When t-elemental selenium is calculated with r2SCAN, the formation energy is 0.00 eV per atom. In experiments on Se (amorphous), the formation enthalpy is 5 kJ/mol, or 0.052 eV/atom (relative to trigonal Se).
When the (001) facet of AuCu2Ga in Pmmn, No. 59 (terminated by Au over Ga) is calculated with r2SCAN, the outer atoms move out from slab middle (Au) is -0.20 Å.
When FeAu2 in I4/mmm is calculated with r2SCAN, the volume is 16.0 Å³ per atom.
We ran r2SCAN on Ba2Pd2Ga in Fdd2 and found that its colour CIELAB (L*) is 74, its colour CIELAB (a*) is 4, its colour CIELAB (b*) is 5 and its colour CIELAB (C*) is 7.
When Au2Cu2O4Ti in P21/m, No. 11 is calculated with r2SCAN+U, the largest atomic moment is 0.60 μB, the magnetisation is 0.03 T and the size of the spin polarisation at Fermi level is 6 %.
We ran r2SCAN on GeMgNi2 in Fm-3m, No. 225 and found that its formation energy is -0.25 eV per atom.
When Mg2Ag4In3 in R-3m is calculated with r2SCAN, the field gradient Vzz (Mg) is 1.15 ×10²¹ V/m², the field gradient's asymmetry (Mg) is 0.00, the quadrupole coupling size (Mg) is 5.52 MHz and the highest NQR line (Mg) is 1.65 MHz.
We ran r2SCAN on NiPt in Cmm2, No. 35 and found that its formation energy is -0.08 eV per atom. As measured, NiPt (P4/mmm) has a formation enthalpy of -19 kJ/mol (298 K, calorimetry).
When the InP–InAlP (68.75% In) heterointerface, pseudomorphic on In0.6875Al0.3125P(001) is calculated with HSE06 with spin–orbit coupling, the electron barrier from the first layer into the second is 0.442 eV, the hole barrier from the first layer into the second is 0.246 eV, the calculated first layer's gap is 1.41 eV and the calculated second layer's gap is 2.10 eV.
When Ba2Al2O5 in Imma is calculated with r2SCAN, the distance to the next valence band is 0.03 eV.
When CdMg2O4Zn in Cm, No. 8 is calculated with GW (G0W0@PBEsol), the calculated widest gap near the Fermi level is 2.518 eV and the calculated gap between filled and empty levels is 2.518 eV.
When NiPY in P63/mmc, No. 194 is calculated with r2SCAN, the field gradient Vzz (Ni) is 4.86 ×10²¹ V/m², the field gradient's asymmetry (Ni) is 0.00, the quadrupole coupling size (Ni) is 19.0 MHz, the highest NQR line (Ni) is 9.52 MHz, the field gradient Vzz (P) is -0.19 ×10²¹ V/m² and the field gradient's asymmetry (P) is 0.00.
When Ga2MgPt4Zn in R-3m, No. 166 is calculated with r2SCAN, the mean Bader charge (Mg) is 1.65 e, the mean Bader charge (Pt) is -0.99 e, the mean Bader charge (Zn) is 0.70 e and the mean Bader charge (Ga) is 0.80 e.
When double perovskite tricalcium tungstate is calculated with r2SCAN, the electrons per atom (filled shells, W 5d) is 3.0, the band centre from the valence band top (filled shells, W 5d) is -3.89 eV, the electrons per atom (filled shells, O 2p) is 5.1 and the band centre from the valence band top (filled shells, O 2p) is -1.77 eV.
When H6NaRhSr in F-43m, No. 216 is calculated with HSE06, the calculated band gap is 4.36 eV.
When YIrSi2 in Cmcm is calculated with r2SCAN (remark: metallic, and in good metals electrons carry most of the heat), the bulk over shear modulus is 3.14, the longitudinal sound speed is 5.08 km/s, the transverse sound speed is 2.40 km/s, the mean sound speed is 2.70 km/s, the Debye temperature is 307 K and the minimum lattice thermal conductivity is 0.80 W/(m K).